Within r²SCAN+rVV10, FFrI (space group R-3m) is found to have a crystallographic density Dx of 4.94 g/cm³.
Within optB86b-vdW, BF5Hg3 (space group C2) is found to have a magnetization M of 0.00 Bohr magnetons per atom.
Within GW (G0W0@PBE), InN2Sc (space group P3m1) is found to have a calculated band gap Eg of 2.12 eV.
L12 Ag3In was studied in rev-vdW-DF2 (remark: doubtful), where its density of states within about 0.2 eV of the Fermi energy equals 0.293 states/eV per atom.
Within LDA, CrPb2 (space group P6222) (remark: doubtful: it includes the strain energy of another functional's geometry) is found to have an E_f of 0.73 eV/atom.
B2P6Ru (space group P1) was studied in r2SCAN, where its E_f equals -0.36 eV/atom.
Sr2Bi2S5 (space group P-3m1) was studied in DD-RSH-CAM with spin-orbit coupling, where its calculated difference between the lowest direct and fundamental band gaps (E_dir − Eg) in DD-RSH-CAM equals 0.00 eV.
Within PBE, VCrGeC (space group P63mc) is found to have an E_f of -0.28 eV/atom.
A two-dimensional (2D) nanosheet of HfTe2 (space group P-3m1) (4 layers) was studied in PBE+D3(BJ), where its cleavage energy equals 0.55 J/m^2.
C15 Al2Ca (space group Fd-3m) was studied in PBEsol, where its density of states within about 0.2 eV of the Fermi energy equals 0.469 states/eV per atom, its G_VRH equals 45.00 GPa, its Hill Young's modulus EH equals 107.7 GPa, its c11 equals 118.0 GPa, its c12 equals 29.85 GPa and its c44 equals 45.62 GPa. Experiment gives it a Young's modulus of 85.5 GPa (nanoindentation) and a C11 of 97 GPa.
Ge3N4 (space group I-43d) was studied in PET-OMat-S+D3(BJ) (machine-learned potential), where its V/N equals 11.4 Å^3/atom.
CuAu-ordered GaInP2 (space group P-4m2) (+1% biaxial strain in the (001) plane) was studied in AM05, where its calculated lowest direct band-gap energy E_dir equals 0.925 eV. When unstrained Ga0.5In0.5P (alloy, F-43m) is measured, the band gap is 1.98 eV.
Within GFN1-xTB (tight binding), beta-Sn (at 3 GPa) is found to have a lowest optical-branch frequency at the BZ center (negative for an imaginary mode) of -54.27 cm^-1.
Within r²SCAN+D4, H8LiRh (space group I-4) is found to have a crystallographic density Dx of 2.31 g/cm³.
Within r2SCAN, chalcopyrite AlCuS2 is found to have a crystallographic density Dx of 3.49 g/cm³ and an energy above the convex hull of competing phases of -63 meV atom⁻¹. As measured, it has a density of 3.45 g/cm³.
Within r²SCAN+rVV10 with independent particles and HSE06's gap, where absorption reaches 1 per μm, I4K2Sn (space group C2/m) is found to have a photon energy at which the absorption coefficient reaches 1 μm⁻¹ of 2.55 eV.
Within a Pourbaix diagram (r²SCAN+U, with tabulated energies of ions and oxides), KMn2O4 (space group P-1) is found to have a peak proportion of atoms other than oxygen and hydrogen passing into solution or the gas phase in the 1.23 to 1.8 V window at pH 0 of 100 %, a V(O-containing solid products)/V(parent) at maximum ΔG_pbx over 1.23 to 1.8 V, pH 0 of 0.0 and a maximum Pourbaix decomposition energy at pH 0 from 1.23 to 1.8 V of 0.51 eV/atom.
Within PET-OMAD-S (machine-learned potential), K2MoO4 (space group Fd-3m) is found to have a lowest optical-branch frequency at the BZ center (negative for an imaginary mode) of 66.99 cm^-1, an isotropic average of the lattice thermal conductivity tensor at room temperature of 1.248 W/m·K and an orientation-averaged phonon thermal conductivity at room temperature for isotopically pure material of 1.257 W/m·K.
C4Si3Ti (space group P-4m2) (-2% biaxial strain in the (001) plane) was studied in PBE, where its reciprocal of the direction-averaged inverse hole effective mass equals 0.635 m₀, its energy difference ΔE with respect to the unstrained lattice equals 10.81 meV atom⁻¹ and its ⟨σ∥⟩ (tension positive) equals -7.640 GPa.
Cs2Ni3S4 (space group Fddd) was studied in r2SCAN, where its magnetization M equals 0.00 Bohr magnetons per atom.
Ba2MgF6 (space group I4/mmm) was studied in r2SCAN, where its calculated smallest valence-to-conduction band separation at the same k-point equals 7.65 eV.
LiO3V (space group R3c) was studied in HSE06, on the structure from r²SCAN, where its electronic contribution to the relative permittivity at the HSE06 level equals 5.00.
Within PBE, CaPtSi3 (space group I4mm) is found to have a crystallographic density Dx of 5.93 g/cm³, an energy above the convex hull of competing phases of -24 meV atom⁻¹, a cohesion energy of 4.87 eV/atom and a N(EF) of 0.30 per eV per atom.
Hf2N3Ti (space group P-3m1) was studied in LDA, where its density of states within about 0.2 eV of the Fermi energy equals 0.324 states/eV per atom.